r²SCAN gives AuBa6Ge2Hf2O18Sc (I4/mmm, tetragonal) a magnetization M of 0.00 μB/atom. vdW-DF-C09 gives rutile GeO2 (P42/mnm) a cell volume per atom of 9.7 Å³/atom. In the lab, it shows a volume of 9.20 Å³/atom (diffraction). r²SCAN predicts that V8Cr2Co (C2/m) has a G of 63.2 GPa, a Young modulus of 173 GPa, a Poisson's ratio (μ) of 0.37, a crystal density of 6.91 g/cm^3, a bulk modulus (K) of 217 GPa and a universal anisotropy index A^U of 1.6. r²SCAN gives the lanthanum nickel zinc phosphide La2Ni4ZnP3 (P-4m2, tetragonal) (remark: metallic, and in good metals electrons carry most of the heat) a ratio of bulk modulus to shear modulus of 2.12, a speed of longitudinal sound waves of 5.54 km s⁻¹, a shear-wave speed cs of 2.98 km s⁻¹, a mean sound velocity vm of 3.33 km s⁻¹, a Debye characteristic temperature of 397 K and a theoretical minimum κL of 1.0 W/m-K. r²SCAN, from the Fermi surface gives AlB2-type B2Nb (P6/mmm, hexagonal) a mean plasma energy ħω_p of 8.68 eV. r²SCAN predicts that an a-ZrO1.45N0.36/monolayer WSe2 stack (remark: a learned potential made the glass; this method failed its lab check) has a mass density of the insulator of 5.311 g/cm^3 and an insulator's high-frequency relative permittivity ε∞ of 5.245. r²SCAN with HSE06's shift gives a-Nb0.57Bi0.33Ti0.1O2.12 (remark: a learned potential made the glass) a calculated optical band gap (Tauc) of 3.752 eV and a refractive index n at λ = 633 nm of 2.275. r²SCAN gives intermetallic Y3Ir2PdSn3 (P-62m, hexagonal) a wavelength at the reflectance minimum of 450 nm and a reflectance at the dip minimum of 42 %. r²SCAN+rVV10 gives C4H17N2O12P3Zn2 (Pc, monoclinic) a mh* along b of 4.7 mₑ and an effective hole mass along the crystallographic c axis of 36 mₑ. r²SCAN gives As2BaP (C2/m, monoclinic) an electronic part of the relative permittivity at the r²SCAN level of 10.02. r²SCAN+U predicts that BeVF4 (Cmcm) has a CBM effective mass of 2.80 mₑ. r²SCAN+rVV10 predicts that F3OSb (Cmcm, orthorhombic) has a number of electrons in occupied 2p states per F atom of 5.6 and a centre of gravity of the occupied F 2p states with respect to the top of the valence band of -3.20 eV. r²SCAN+rVV10 predicts that the calcium yttrium telluride Ca3YTe4 (Cmmm, orthorhombic) has a G of 29.9 GPa, a Young modulus of 74.2 GPa, a Poisson's ratio (μ) of 0.24, a crystal density of 4.84 g/cm^3, a bulk modulus (K) of 47.6 GPa and a universal anisotropy index A^U of 1.1. HSE gives a neutral v_S center (next to 1 Mo and 2 V) in a sheet of molybdenum vanadium sulfide MoVS4 (36-atom supercell) a density of states within about 0.4 eV of the Fermi energy of 0.242 states/eV per atom. r²SCAN gives FeAgZn6 (P4/mmm) an avg. Bader charge (Fe) of 0.10 e, an avg. Bader charge (Ag) of -0.35 e and an avg. Bader charge (Zn) of 0.04 e. HSE predicts that the magnesium cadmium zinc sulfide MgCd3Zn2S6 (P3m1, trigonal) has a CBM effective mass of 0.21 mₑ. GGA-PBEsol predicts that a (11-20)-oriented surface of intermetallic Ru2Co3Ni (P3m1, trigonal) (7.8 Å slab) has a calculated Eg of 0.00 eV. r²SCAN+rVV10 predicts that the silver indium titanium sulfide Ag3InTiS4 (P-43m, cubic) has a cell volume per atom of 24.9 Å³/atom. r²SCAN with spin–orbit coupling predicts that SrMn(SeO3)2 (P21/c) has a magnetic anisotropy constant K of 0.065 MJ/m³ and a magnetic anisotropy ΔE of 0.065 meV per magnetic atom. PBE+U gives the barium indium manganese oxide Ba2InMnO5 (Ima2, orthorhombic) a cell volume per atom of 16.1 Å³/atom. r²SCAN predicts that the titanium tungsten nitride Ti2W3N5 (Ama2, orthorhombic) (species: HfO2 O2) has an energy given off on taking up solid HfO2 of 0 eV per formula unit of HfO₂, a relative mass taken up as HfO2 in the first step of 0.00 %, a negative of the reaction energy for O2 uptake of 6.98 eV per molecule and a relative mass taken up as O2 in the first step of 6.7 %. r²SCAN with HSE06 band edges predicts that a La_Ca center in calcium titanium oxide Ca2TiO4 (Pnma, orthorhombic) (Wyckoff position 4c at (0.22, 0.25, 0.49), growth conditions giving the defect its lowest formation energy) (remark: further charges may be stable) has a defect formation energy of the +1 charge state for EF at the valence band edge of -3.82 eV and a defect formation energy of the -1 charge state for EF at the valence band edge of 7.06 eV. r²SCAN gives BaCF (C2/m, monoclinic) an ω_max of 1908 cm-1, an average phonon frequency of 268 cm-1, a Debye characteristic temperature from the first moment of the phonon spectrum of 514 K, a largest gap in the vibrational density of states (VDOS) of 1574 cm-1, a zero-point vibrational energy (ZPVE) of 49.8 meV atom⁻¹ and a specific heat capacity at constant volume cV (T = 298 K) of 0.393 J/(g K). r²SCAN predicts that Ta4FeB (P4/mcc) has a worst-axis ρ0λ of 38.5 ×10⁻¹⁶ Ω m².